Calculated properties

We ran r2SCAN on Ga<sub>2</sub>Si<sub>2</sub>O<sub>7</sub> (P2<sub>1</sub>/c) and found that its density is 4.234 g cm⁻³, its energy relative to the most stable decomposition products is 32 meV/atom and its cohesive energy is 5.70 eV atom⁻¹.
When electrons in aluminium vanadate (P-1) is calculated with HSE06+SOC (remark: The electrons are so heavy that they may hop rather than move in bands, which the calculation assumes), the S (600 K, doping 1e+18 cm⁻³) is -851 μV K⁻¹, the S (600 K, doping 1e+19 cm⁻³) is -653 μV K⁻¹, the S (600 K, doping 1e+20 cm⁻³) is -454 μV K⁻¹ and the S (600 K, doping 1e+21 cm⁻³) is -256 μV K⁻¹.
We ran r2SCAN+rVV10 on Rb2ZrSe3 (Cmcm) and found that its per-atom electron population of the occupied Rb(4p) states is 6.0, its rubidium 4p band centre (filled states only, valence band top at zero) is -10.79 eV, its per-atom electron population of the occupied Zr(4d) states is 2.7, its per-atom electron population of the occupied Se(4p) states is 4.9 and its selenium 4p band centre (filled states only, valence band top at zero) is -1.72 eV.
When PbMnWO6 (P312) (spins parallel) is calculated with HSE06, the maximum spin magnetic moment on a single atom is 2.954 μ_B.
We ran r2SCAN with HSE06 band edges on a substitutional zirconium impurity at the bismuth site in Bi<sub>14</sub>O<sub>16</sub>(SeO<sub>4</sub>)<sub>5</sub> (C2) (4c position, (x, y, z) = (0.03, 0.0, 0.32), μ<sub>i</sub> fixed by equilibrium with the crystal's decomposition products) and found that its ΔH<sub>f</sub> (E<sub>F</sub> = E<sub>VBM</sub> + E<sub>g</sub>/2) is 1.26 eV.
When Cs<sub>2</sub>SeS<sub>2</sub> (Cmc2<sub>1</sub>) is calculated with HSE06, the calculated energy gap is 2.15 eV.
When Au<sub>2</sub>Ag<sub>5</sub> (C2/m) is calculated with PBEsol, the lowest zone-center optical phonon frequency (negative if imaginary) is 71.27 cm⁻¹.
We ran PET-OMat-S (machine-learned potential) on chalcopyrite MgSiAs2 (I-42d) and found that its average volume per atom is 24.1 Å³ per atom.
We ran r2SCAN on Li<sub>8</sub>Po<sub>3</sub>Te (Pm-3m) and found that its directional harmonic mean hole mass ⟨1/m<sub>h</sub>*⟩⁻¹ is 0.415 m₀, its highest phonon frequency at q = 0 for the cell used in the calculation is 383.0 cm⁻¹ and its mixing enthalpy with respect to Fm-3m Li<sub>2</sub>Po and Fm-3m Li<sub>2</sub>Te is 1.559 meV/atom.
When a sheet of HfSSe is calculated with r2SCAN, the E<sub>vac</sub> − E<sub>CBM</sub> is 5.09 eV.
When C<sub>9</sub>H<sub>16</sub>O<sub>3</sub> (P2<sub>1</sub>) is calculated with r2SCAN+rVV10, the density-of-states mass of conduction electrons is 5.2 m₀, the effective density of states at the conduction band edge at room temperature is 3e+20 cm⁻³, the energy separation between the two lowest conduction bands is 0.05 eV, the hole mass is 19 m₀, the valence band DOS mass is 17 m₀ and the effective DOS N<sub>v</sub> (T = 300 K) is 1.7e+21 cm⁻³.
We ran r2SCAN+rVV10 on Ba2InGaSe5 (Cmc21) and found that its Ba-projected mean phonon frequency is 88 cm⁻¹, its In-projected mean phonon frequency is 107 cm⁻¹, its Ga-projected mean phonon frequency is 168 cm⁻¹ and its Se-projected mean phonon frequency is 129 cm⁻¹.
When Sr2Ca6Pt (Fm-3m) is calculated with r2SCAN, the average volume per atom is 41.8 Å³ per atom.
We ran r2SCAN on the neutral tin vacancy in SrMgSn (Pnma) (Sn-rich conditions) and found that its unrelaxed defect formation energy is 3.23 eV.
When SrCaCu4Ge2 (P-6m2) is calculated with r2SCAN, the ΔH<sub>f</sub> is -0.30 eV atom⁻¹.
When Ti<sub>3</sub>MnCo<sub>4</sub> (R-3m) is calculated with r2SCAN, the per-atom electron population of the occupied Ti(3d) states is 3.0, the occupied Ti 3d band centre relative to E<sub>F</sub> is -2.40 eV, the per-atom electron population of the occupied Mn(3d) states is 5.6, the occupied Mn 3d band centre relative to E<sub>F</sub> is -2.73 eV, the per-atom electron population of the occupied Co(3d) states is 7.8 and the occupied Co 3d band centre relative to E<sub>F</sub> is -2.48 eV.
We ran r2SCAN on magnesite (magnesium carbonate) (R-3c) and found that its isotropic modulus of rigidity is 71.7 GPa, its orientation-averaged Young's modulus is 179 GPa, its Poisson's ratio (polycrystalline average) is 0.246, its elastic stiffness constant C<sub>11</sub> is 268 GPa, its elastic stiffness constant C<sub>12</sub> is 76.4 GPa and its elastic stiffness constant C<sub>13</sub> is 60.8 GPa. Experiment gives it a shear modulus of 68 GPa (magnesite), a Young's modulus of 169.7 GPa (magnesite), a Poisson's ratio of 0.247 (magnesite), a C11 of 259 GPa (magnesite), a C12 of 76 GPa (Brillouin scattering) and a C13 of 59.6 GPa (Brillouin spectroscopy).
We ran r2SCAN+rVV10 on non-crystalline (SiO<sub>2</sub>)<sub>0.942</sub>(P<sub>2</sub>O<sub>5</sub>)<sub>0.058</sub> (remark: a learned potential made the glass; this method failed its lab check; its conductivities tend to be low) and found that its Allen–Feldman thermal conductivity κ<sub>AF</sub> at room temperature is 0.926 W m⁻¹ K⁻¹ and its thermal diffusivity D at room temperature is 0.547 mm²/s.
We ran r2SCAN with HSE06 band edges on Cl on S's site in KHfS2F (P21/m) (site 2e at 0.66 0.25 0.37) and found that its charge-state transition level (+1/0) referenced to the VBM is 2.67 eV and its charge-state transition level (+1/0) under the CBM is 0.08 eV.
When a (001)-oriented Rb<sub>2</sub>WCl<sub>6</sub> surface (C2/m) (top layer RbCl<sub>3</sub>, then W, from the bulk band edges) is calculated with r2SCAN+U+rVV10, the surface ionization energy is 6.02 eV.
When a substitutional phosphorus impurity at the sulfur site in I-copper tungsten sulfide (I-42m) is calculated with HSE06, the charge-state transition level (0/-1) referenced to the VBM is 1.13 eV and the charge-state transition level (0/-1) under the CBM is 1.20 eV.
When α-scandium is calculated with r2SCAN, the scandium site moment is 0.45 μ_B.
We ran r2SCAN+SOC on Pb3MgSeTe3 (Amm2) and found that its average volume per atom is 32.3 Å³ per atom.
We ran r2SCAN on Y<sub>2</sub>FeCo<sub>2</sub> (Cmce) and found that its bulk modulus is 88 GPa.